Computed values

r²SCAN predicts that cubic VMnFe6 (Pm-3, cubic) (remark: metallic, and in good metals electrons carry most of the heat) has a ratio of bulk modulus to shear modulus of 1.53, a longitudinal sound velocity of 6.01 km/s, a transverse sound velocity of 3.55 km/s, a vm of 3.93 km/s, a ΘD of 509 K and a minimum lattice thermal conductivity κ_min of 1.4 W m⁻¹ K⁻¹.
As measured, Ti3AlC2 (P63/mmc) has a longitudinal speed of sound of 8.88 km/s (polycrystal, ultrasonic pulse-echo), a transverse speed of sound of 5.44 km/s (polycrystal, ultrasonic pulse-echo) and a Debye temperature of 758 K (polycrystal, from elastic constants, ultrasonic pulse-echo). PBE+D3 predicts that hexagonal Ti3AlC2 (titanium aluminum carbide 312) (P6_3/mmc, hexagonal) has a vL of 9.03 km/s, a transverse sound velocity of 5.64 km/s and a ΘD of 800 K.
r2SCAN+U predicts that rhombohedral BiFeSc2O6 (R3, rhombohedral) has a bulk modulus B of 168 GPa.
BLYP predicts that Pb3HgS4 (P4/mmm) has a heat of formation of -0.49 eV per atom.
r2SCAN + SOC predicts that electrons in orthorhombic YNbPd2Sn2 (Pmn2_1, orthorhombic) (remark: The undoped crystal's own electrons and holes change the coefficient by 10 μV/K or more up to 10¹⁹ per cm³ at 600 K and up to 10²⁰ at 900 K, and the second set's often at heavier doping and lower temperature too. Those values hang on the gap, and on giving electrons and holes the same relaxation time. HSE06 gives these bands a gap of 0.54 eV) has a S at carrier concentration 1e+18 cm⁻³ and T = 300 K of -535 μV/K, a S at carrier concentration 1e+19 cm⁻³ and T = 300 K of -340 μV/K, a S at carrier concentration 1e+20 cm⁻³ and T = 300 K of -165 μV/K and a S at carrier concentration 1e+21 cm⁻³ and T = 300 K of -53 μV/K.
r²SCAN gives rhombohedral EuAl2As2O7 (R32, rhombohedral) a theoretical bandgap energy of 0.83 eV.
r²SCAN gives monoclinic BiAlGeO5 (C2/c, monoclinic) a crystal density of 6.85 g/cm3.
r²SCAN predicts that MgSnO3 (R3c) has a r2SCAN electronic dielectric constant of 3.73.
r2SCAN+rVV10 predicts that amorphous Zr47La28Y25 oxide (remark: a learned potential made the glass) has a mass per unit volume of 5.679 g/cm3, an elastic modulus (E) of 114.420 GPa, a mean cationic coordination number ⟨CN⟩ of 6.562, an average bond distance of 2.284 Å and a formation energy E_f of -3.748 eV per atom.
r²SCAN predicts that SrMn2Sb2 (P-3m1) (+1% biaxial strain in the (0001) plane) (remark: not the ground state; doubtful: it relaxed to a cell whose proportions differ from the given one's by over 8%) has a V/N of 29.5 Å³ per atom.
r²SCAN gives tetragonal Ca2RhIr3As4 (P-4m2, tetragonal) an average atomic basin volume of calcium from Bader analysis of 13.2 Å3, an average atomic basin volume of rhodium from Bader analysis of 18.9 Å3, an average atomic basin volume of iridium from Bader analysis of 21.9 Å3 and an average atomic basin volume of arsenic from Bader analysis of 17.3 Å3.
r²SCAN predicts that monoclinic CoAgSnGe2 (P2/c, monoclinic) has a heat of formation of 0.09 eV per atom.
SCAN gives cubic ScSn2TaO6 (Fm-3m, cubic) an electron effective mass of 0.27 m₀.
r²SCAN predicts that AuScOSe (P2221) has a heat of formation of -1.95 eV per atom.
r²SCAN gives orthorhombic SrCu6Sn6 (Immm, orthorhombic) a reflectance (λ = 450 nm) of 67 %, a reflectance (λ = 550 nm) of 69 %, a reflectance (λ = 633 nm) of 69 % and a reflectance (λ = 650 nm) of 69 %.
r²SCAN gives cubic PrScPt4 (F-43m, cubic) a modulus of elasticity in shear of 58 GPa and an elastic modulus (E) of 157 GPa.
r²SCAN gives the (010) facet of orthorhombic Rb2RuO4 (rubidium ruthenate) (Pnma, orthorhombic) (terminated by O over Rb2RuO2) a γ_surf of 0.26 J m⁻².
r2SCAN+rVV10 shifted to the HSE06 gap gives monoclinic C18H16 (C2/c, monoclinic) a direct optical absorption onset E_onset at 1 μm⁻¹ of 3.29 eV, a theoretical energy difference ΔE (absorption onset minus band gap) of 0.34 eV, a direct optical absorption onset E_onset at 10 μm⁻¹ of 3.30 eV, a direct contribution to the absorption coefficient at 589 nm of 0.00 per μm and an ideal PCE at 0.5 μm absorber thickness (direct transitions only) of 1.7 %.
r2SCAN+rVV10 shifted to the HSE06 gap gives monoclinic Rb4As2S5 (Cm, monoclinic) a direct optical absorption onset E_onset at 1 μm⁻¹ of 3.14 eV, a theoretical energy difference ΔE (absorption onset minus band gap) of 0.13 eV, a direct optical absorption onset E_onset at 10 μm⁻¹ of 3.50 eV, a direct contribution to the absorption coefficient at 589 nm of 0.00 per μm and an ideal PCE at 0.5 μm absorber thickness (direct transitions only) of 2.9 %.
r2SCAN + SOC predicts that electrons in monoclinic Sr2Bi2O2S3 (C2/m, monoclinic) has a S at carrier concentration 1e+18 cm⁻³ and T = 300 K of -540 μV/K, a S at carrier concentration 1e+19 cm⁻³ and T = 300 K of -345 μV/K, a S at carrier concentration 1e+20 cm⁻³ and T = 300 K of -173 μV/K and a S at carrier concentration 1e+21 cm⁻³ and T = 300 K of -36 μV/K.
r2SCAN+rVV10 gives orthorhombic CsBaPS4 (Pnma, orthorhombic) an electron effective mass along the b axis of 0.56 m₀, an electron effective mass along the c axis of 0.65 m₀ and an electron effective mass me* along the a direction of 0.90 m₀.
r2SCAN+rVV10 predicts that tetragonal CaPb2Cl6 (P4_2/mnm, tetragonal) has an energy above hull (E_hull) of 62 meV per atom, an energy of cohesion of 3.66 eV per atom, a crystal density of 3.94 g/cm3 and an E_form (SOC) of -1.778 eV per atom.
GGA-PBEsol gives Se substituting for As (site 1 of 2) in InAl7P6As2 (Cm) (1 in 4) a theoretical largest Eg near the Fermi energy of 1.083 eV and a theoretical gap between the highest occupied and lowest unoccupied levels of 0.000 eV.
HSE predicts that orthorhombic CaYCuSe3 (Cmcm, orthorhombic) has an electronic dielectric constant of 6.60, an index of refraction (n) of 2.57, a birefringence of 0.121, a normal-incidence reflectance below the band gap of 0.193 and an electronic contribution to the polarizability of 21.7 Å³ per formula unit.
r²SCAN predicts that monoclinic Ni7AuAl4 (Pm, monoclinic) has a DOS within ~0.4 eV of EF of 0.531 states/eV per atom.
HSE gives the (010) surface of K2CoCl4 (P21/c) (ending in Cl over KCl, from the bulk band edges) a conduction band minimum below the vacuum level of 2.83 eV.
In the lab, Sr2MnWO6 (P21/c) shows an ordered moment of 4.54 μB (for Mn, 2.4 K, neutron powder diffraction). HSE predicts that monoclinic Sr2MnWO6 (P2_1/c, monoclinic) (remark: not the ground state) has a largest atomic spin magnetic moment of 4.404 Bohr magnetons.
r²SCAN gives cubic MgTiIr2 (Fm-3m, cubic) a modulus of elasticity in shear of 126 GPa, an elastic modulus (E) of 317 GPa, a Poisson ratio of 0.25, a crystal density of 13 g/cm3, a bulk modulus −V(∂P/∂V) of 215 GPa and a universal elastic anisotropy index of 0.02.
PET-OMat-S (machine-learned potential) gives AgMnO2 (C2/m) (-2% biaxial strain in the (100) plane) (remark: not the ground state) a lowest zone-center optical phonon frequency (negative if imaginary) of 81.61 cm^-1.
r²SCAN predicts that tetragonal PbTiO3 (P4mm) (at 600 K) has a κph of 3.0 W m⁻¹ K⁻¹, a kL (no isotope scattering) of 3.0 W m⁻¹ K⁻¹, a lattice thermal conductivity of a polycrystal with 100 nm grains of 2.5 W m⁻¹ K⁻¹, a phonon thermal diffusivity of 1.0 mm²/s, an isochoric heat capacity per unit volume of 2.94 MJ/(m³ K) and a heat-capacity-weighted relative anharmonic linewidth (% of phonon frequency) of 7.9.
r2SCAN+rVV10 with HSE06 band edges gives Pb vacancy in rock-salt PbTe (Fm-3m) (in the growth that favours it most) (remark: further charges may be stable) a formation energy at the VBM for charge state +4 of 1.34 eV, a formation energy at the VBM for charge state +3 of 1.19 eV, a formation energy at the VBM for charge state +2 of 1.03 eV, a formation energy at the VBM for charge state +1 of 1.70 eV and a formation energy at the VBM for charge state -2 of 1.19 eV.
r²SCAN predicts that SrLa7Cu3ZnO16 (P1) has an avg. Bader charge (Sr) of 1.59 e, an avg. Bader charge (La) of 2.11 e, an avg. Bader charge (Cu) of 1.19 e, an avg. Bader charge (Zn) of 1.35 e and an avg. Bader charge (O) of -1.33 e.